DFT results

compound & space group & system & observed & method & result \\
\hline
PdTi$_3$C$_2$ & #194 & - & - & r2SCAN & energy above hull 25 meV/atom; cohesive energy 6.43 eV/atom; states at Fermi level 0.73 per eV per atom; unenhanced Sommerfeld coefficient 10.38 mJ/(mol K²); density 6.24 g/cm³ \\
Zr$_5$C$_4$N & #166 & - & - & PBEsol, harmonic, at constant volume & harmonic heat capacity at 298 K by PBEsol 188 J/(mol K) \\
Pd$_3$Nb & #69 & - & - & PBEsol+DMFT & electronic heat capacity coefficient γ 5.420 mJ/(mol K²) \\
Sc$_4$As$_2$PSe & #10 & - & - & r2SCAN & energy above hull 14 meV/atom; cohesive energy 5.19 eV/atom; states at Fermi level 0.23 per eV per atom; unenhanced Sommerfeld coefficient 4.40 mJ/(mol K²); density 4.56 g/cm³ \\
PdLa$_2$CaO$_6$ & #14 & - & - & r2SCAN & isochoric heat capacity (50 K) 36 J/(mol K); isochoric heat capacity (100 K) 91 J/(mol K); isochoric heat capacity (200 K) 166 J/(mol K); isochoric heat capacity (298 K) 202 J/(mol K); isochoric heat capacity (600 K) 235 J/(mol K); isochoric heat capacity (1000 K) 244 J/(mol K) \\
W$_2$VNb & #225 & - & - & PBEsol & lowest optical phonon at the zone centre (negative if imaginary) 156.6 cm⁻¹; mean linear thermal expansion coefficient at 300 K 5.711 10⁻⁶/K; mean Grüneisen parameter at 300 K 1.709; heat capacity at constant pressure at 300 K 95.44 J/(mol K); entropy at 298.15 K 121.48 J/(mol K) \\
LaCuO3 & R-3c & +1% uniaxial strain along [11-20] & - & PBEsol+DMFT & electronic heat capacity coefficient γ 3.630 mJ/(mol K²) \\
Ba3AgBiO6 & R-3c & - & - & r2SCAN & vibrational entropy (50 K) 47 J/(mol K); vibrational entropy (100 K) 124 J/(mol K); vibrational entropy (200 K) 251 J/(mol K); vibrational entropy (298 K) 342 J/(mol K); vibrational entropy (600 K) 520 J/(mol K); vibrational entropy (1000 K) 658 J/(mol K) \\
TaMoRuPt & Pmmm & - & - & r2SCAN & energy above hull 76 meV/atom; cohesive energy 6.77 eV/atom; states at Fermi level 0.68 per eV per atom; unenhanced Sommerfeld coefficient 6.44 mJ/(mol K²); density 15.52 g/cm³; formation energy with spin-orbit coupling -0.383 eV/atom \\
Al$_2$Ag$_5$ & #15 & - & - & r2SCAN, harmonic, at constant volume & harmonic heat capacity at 298 K by r2SCAN 167.3 J/(mol K) \\
B20 NiSi & #198 & - & NiSi (Pnma): Sommerfeld coefficient 1.73 mJ/(mol K²) & PBEsol+DMFT & electronic heat capacity coefficient γ 1.374 mJ/(mol K²) \\
NiPt$_2$Mo & #123 & - & - & PBEsol+DMFT & electronic heat capacity coefficient γ 22.748 mJ/(mol K²) \\